Simulation summary

LC-ωPBE predicts that CaMgS2 (P4/mmm) (+3.6% biaxial strain in the (001) plane, other dimensions held) has a calculated band gap of 7.89 eV.
DFT-HSE06 predicts that ScDyTl2S4 (P2/m) (remark: 4f levels left out) has a calculated band gap of 1.49 eV.
DFT-HSE06 gives YMnTe3 (P21/m) a calculated band gap of 0.00 eV.
DFT-HSE06 predicts that LaGeSbO6 (P312) has a calculated band gap of 5.61 eV.
Measurements on CuBr (F-43m) find a band gap of 3.0 eV (approximate). DFT-HSE06 predicts that gamma-CuBr (F-43m) has a calculated band gap of 2.20 eV.
r2SCAN+rVV10 gives InSb3Se6 (P21/m) a calculated band gap of 0.38 eV.
DFT-HSE06 gives AgYBaTe3 (P21/m) a calculated band gap of 1.22 eV.
DFT-r2SCAN predicts that Sc3SbO7 (C2221) has a calculated band gap of 4.07 eV.
DFT-HSE06 gives Mn4CP (I422) (on the lattice of Mn4BC) a calculated band gap of 0.00 eV.
DFT-HSE06 predicts that K3LiHf2S6 (C2/m) has a calculated band gap of 3.03 eV.
As measured, CrSrO4 (P21/c) has an optical gap of 2.45 eV (taken as an indirect gap, at an unstated temperature, by optical absorption, on a single crystal). evGW0 predicts that monoclinic CrSrO4 has a calculated band gap of 5.82 eV.
DFT-r2SCAN gives Ac3CuAl2O9 (P-3m1) a calculated band gap of 0.86 eV.
r2SCAN+U gives RbNaCoO3 (C2/c) a calculated band gap of 0.97 eV.
DFT-HSE06 gives GaHg2RbF8 (P-1) a calculated band gap of 4.06 eV.
DFT-HSE06 predicts that ThMnBr6 (P-31m) has a calculated band gap of 3.90 eV.
In experiments on Sb2Se3 (orthorhombic, Pnma), the band gap is 1.2 eV (0 K, approximate). GW (G₀W₀@HSE06) gives rhombohedral Sb2Se3 a calculated band gap of 0.42 eV.